Simulation summary

* TiRhSi(001) in Pnma, top layer Ti, then Si: r²SCAN E_vac − EF 3.86 eV
* Ni₂Si(100) (Pnma)/Ca₂Al₂O₅(110) (Ima2) interface: r²SCAN+rVV10 (remark: this method failed a lab check: work of separation) W_sep 1.56 J m-2
* LaPdSbO₆ in P3̄1c, negative charge carriers (e⁻): HSE06 with spin–orbit coupling peak relaxation-time-normalized power factor at 600 K 28 ×10¹⁰ W/(m K² s), peak relaxation-time-normalized power factor at 900 K 29 ×10¹⁰ W/(m K² s)
* Y2MgMoO6 in Pmmn: r²SCAN+U formation energy from the elements -3.13 eV/atom
* BeAl₂SiN₄ in Pc: r²SCAN formation energy from the elements -1.50 eV/atom
* Hf₂PdSb₃ in P4̄m2: PBEsol with spin–orbit coupling ħΩ_p 3.7 eV, r.m.s. band velocity at the Fermi level 0.49 ×10⁶ m/s, logarithmic moment ωln of the Eliashberg function 11 meV, ħω̄_2 13 meV, λ⟨(ħω)²⟩ 88 meV², λ-weighted median phonon energy 11 meV
* CeNp₃O₈ in Cmmm: r²SCAN absolute value of the spin moment μS at the Ce site (SOC included) 0.19 μ_B, absolute value of the spin moment μS at the Np site (SOC included) 2.51 μ_B, total spin moment M_spin with spin–orbit coupling (SOC) 8.59 μB per formula unit
* PbBiAsO₆ in P312: HSE06 theoretical band gap 1.82 eV
* C₁₂H₁₂CuN₁₀O₆ in P1̄: r²SCAN+rVV10 convex hull distance ΔE_hull 492 meV per atom, cohesive energy 4.64 eV/atom, D_calc 1.89 g cm⁻³
* CoGaF5 in C2/c: r²SCAN+U convex hull distance ΔE_hull 57 meV per atom, D_calc 4.39 g cm⁻³
* CsAtF₂ in R3̄m: r²SCAN convex hull distance ΔE_hull 4 meV per atom, D_calc 4.66 g cm⁻³, formation enthalpy with spin-orbit coupling -2.066 eV/atom
* NaTlCeF₆ in P3̄1c: r²SCAN mean Bader charge on sodium atoms 0.91 e, mean Bader charge on thallium atoms 0.92 e, mean Bader charge on cerium atoms 2.62 e, mean Bader charge on fluorine atoms -0.74 e
* KGe2H3O5 in P1: HSE06 theoretical Eg (direct) 3.128 eV, Voigt–Reuss–Hill shear modulus 13.65 GPa, VRH Young's modulus 36.45 GPa, Poisson's ratio (Voigt–Reuss–Hill average) 0.335, longitudinal sound speed in the polycrystalline material 4.530 km/s, S-wave velocity of the polycrystalline material 2.256 km/s
* amorphous SiO₂–Ta₂O₅–Y₂O₃ (61.1 mol% SiO₂, 22.2 mol% Ta₂O₅, 16.7 mol% Y₂O₃): HSE06 (remark: a learned potential made the glass) theoretical band gap (tail states included) 5.139 eV
* BaB2S4 in Cc, at 300 K: r²SCAN lattice contribution to the thermal conductivity 1.5 W/m-K, isotope-pure lattice thermal conductivity (LTC) 1.5 W/m-K, lattice thermal conductivity at a grain size of 100 nm 1.1 W/m-K, lattice thermal diffusivity 1.0 mm²/s, volumetric specific heat at constant volume 1.47 MJ/(m³ K), heat-capacity-weighted anharmonic phonon linewidth as a percentage of frequency 2.5
* Wadsley–Roth Nb₉VO₂₅, negative charge carriers (e⁻): HSE06 with spin–orbit coupling peak relaxation-time-normalized power factor at 300 K 6.4 ×10¹⁰ W/(m K² s), peak relaxation-time-normalized power factor at 600 K 9.1 ×10¹⁰ W/(m K² s), peak relaxation-time-normalized power factor at 900 K 12 ×10¹⁰ W/(m K² s)
* lanthanum lutetium oxide in Ibca: an estimate of Ce³⁺'s light (r²SCAN+U ΔSCF and a learned potential's force constants) estimated Stokes shift for trivalent cerium 0.50 eV, estimated FWHM of each of the two Ce³⁺ emission bands at 300 K 305 meV
* Na2Cu2ThSe4 in C2/m: r²SCAN electron effective mass along c 0.49 m0, electron effective mass along b 0.63 m0, effective mass of electrons normal to the (100) plane 5.8 m0
* ZnBeSe₂ in Pmn2₁, absolute temperature 300 K: r²SCAN grain-interior phonon thermal conductivity parallel to a at 100 nm grain size 9.4 W/m-K, lattice thermal conductivity along the b axis within a single 100 nm grain 6.5 W/m-K, intragranular κ_lat along the c axis (grain size 100 nm) 6.5 W/m-K
* Cu2Nb4O11 in C2/c: r²SCAN D_calc 5.32 g cm⁻³, cohesive energy 6.24 eV/atom
* NaSb in P21/c, on the r2SCAN+rVV10 structure: r²SCAN0 theoretical band gap 1.71 eV; vs expt.: band gap = 0.8 eV (monoclinic, approximate)
* Ba2NiPtO6 in P21/m: r²SCAN G-modulus 36 GPa, modulus of elasticity in tension 95 GPa
* La₃GaTe₂ in Fddd: HSE06 formation energy from the elements -1.45 eV/atom
* Bi₂CuPdO₆ in P2₁/c: r²SCAN shifted to the HSE06 gap refractive index at 589 nm at 48° to the c axis 3.14, refractive index nb at 589 nm 4.11, n(589 nm) at 15° from the a axis 4.44